Calculated properties

According to PBEsol+DMFT, Hf2V3Ag (space group R-3m) has an electronic heat capacity coefficient of 20.286 mJ/(mol K²).
At the PBEsol+DMFT level, Pd2CuIn (space group I4/mmm) shows an electronic heat capacity coefficient of 2.400 mJ/(mol K²).
According to PBEsol+DMFT, Zr2MoGe2 (space group P4/mbm) has an electronic heat capacity coefficient of 3.650 mJ/(mol K²).
At the PBEsol+DMFT level, Co2PtNi3Al6 (space group P2/m) shows an electronic heat capacity coefficient of 28.09 mJ/(mol K²).
According to PBEsol+DMFT, CaNiSi2 (space group Cmcm) has an electronic heat capacity coefficient of 3.852 mJ/(mol K²).
At the PBEsol+DMFT level, Fe2RuGa3 (space group P4/mmm) shows an electronic heat capacity coefficient of 37.740 mJ/(mol K²).
At the PBEsol+DMFT level, Lu3RuGa2Zn3 (space group P-62m) shows an electronic heat capacity coefficient of 19.431 mJ/(mol K²).
At the PBEsol+DMFT level, ScNbSi (space group P4/nmm) shows an electronic heat capacity coefficient of 9.978 mJ/(mol K²).
According to PBEsol+DMFT, LaCoBN (space group P4/nmm) has an electronic heat capacity coefficient of 2.216 mJ/(mol K²).
At the PBEsol+DMFT level, LaNi3Cu2 (space group P6/mmm) shows an electronic heat capacity coefficient of 12.096 mJ/(mol K²). Experimentally, it has a Sommerfeld coefficient of 16.14 mJ/(mol K²) (Haucke compound, polycrystal, low-temperature calorimetry).
According to PBEsol+DMFT, Fe3PdC (space group Pm-3m) has an electronic heat capacity coefficient of 95.30 mJ/(mol K²).
At the PBEsol+DMFT level, La2CoNiCu2Si4 (space group P4mm) (1:1 superlattice) shows an electronic heat capacity coefficient of 11.37 mJ/(mol K²).
At the PBEsol+DMFT level, the (001) facet of CoPd2Ni5 (space group Immm) (film 7.5 angstroms in thickness) shows an electronic heat capacity coefficient of 193.44 mJ/(mol K²).
According to PBEsol+DMFT, Nb3W4Mo (space group P4/mmm) has an electronic heat capacity coefficient of 9.776 mJ/(mol K²).
According to PBEsol+DMFT, a sheet of NbWS2Se2 (space group C2/m) (2 layers) has an electronic heat capacity coefficient of 6.732 mJ/(mol K²).
At the PBEsol+DMFT level, TiMoReS6 (space group Cm) shows an electronic heat capacity coefficient of 4.464 mJ/(mol K²).
According to PBEsol+DMFT, Mn2Ir3Zn (space group P4/mmm) (remark: not the ground state) has an electronic heat capacity coefficient of 32.646 mJ/(mol K²).
According to PBEsol+DMFT, the (010) facet of HfTi2CrC4 (space group C2/m) (film 6.1 angstroms in thickness) has an electronic heat capacity coefficient of 6.040 mJ/(mol K²).
According to PBEsol+DMFT, Ni4Au5 (space group I4/mmm) (fixed Pd4Au5 cell) has an electronic heat capacity coefficient of 69.480 mJ/(mol K²).
At the PBEsol+DMFT level, HfTaNbC3 (space group Imm2) (-1.5% uniaxial strain along [100]) shows an electronic heat capacity coefficient of 4.392 mJ/(mol K²).
At the PBEsol+DMFT level, Rh2AuGe (space group P4/mmm) shows an electronic heat capacity coefficient of 5.044 mJ/(mol K²).
According to PBEsol+DMFT, C40 VSi2 (space group P6422) has an electronic heat capacity coefficient of 7.020 mJ/(mol K²). In the lab, VSi2 (P6422) shows a Sommerfeld coefficient of 6.06 mJ/(mol K²) (low-temperature specific heat).
According to PBEsol+DMFT, Ca2MgRh2 (space group Immm) has an electronic heat capacity coefficient of 4.700 mJ/(mol K²).
At the PBEsol+DMFT level, the (100) facet of YNiZnSi2 (space group I-4m2) (film 5.9 angstroms in thickness) shows an electronic heat capacity coefficient of 9.235 mJ/(mol K²).
According to PBEsol+DMFT, V2Fe3Si (space group P63/mmc) has an electronic heat capacity coefficient of 71.16 mJ/(mol K²).
According to PBEsol+DMFT, SrNi2Ge2 (space group I4/mmm) has an electronic heat capacity coefficient of 8.650 mJ/(mol K²).
At the PBEsol+DMFT level, NbP (space group Pnma) shows an electronic heat capacity coefficient of 1.858 mJ/(mol K²). As measured, NbP (I41md) has a Sommerfeld coefficient of 0.15 mJ/(mol K²) (below 10 K, from the heat capacity, on a single crystal).
At the PBEsol+DMFT level, W6NiGa (space group Pm-3) shows an electronic heat capacity coefficient of 11.784 mJ/(mol K²).
At the PBEsol+DMFT level, HfNbN2 (space group P-3m1) (2 + 2 superlattice) shows an electronic heat capacity coefficient of 3.028 mJ/(mol K²).
At the PBEsol+DMFT level, LaRuGe2 (space group R-3m) (fixed LaNiGe2 cell) shows an electronic heat capacity coefficient of 6.012 mJ/(mol K²).
At the PBEsol+DMFT level, AlCo (space group Pnma) shows an electronic heat capacity coefficient of 6.786 mJ/(mol K²).
According to PBEsol+DMFT, hcp Ti ((10-10)-plane biaxial strain: +0.5%) has an electronic heat capacity coefficient of 2.617 mJ/(mol K²). Experiment gives unstrained Ti (P63/mmc) a Sommerfeld coefficient of 3.32 mJ/(mol K²) (normal state, low-temperature specific heat).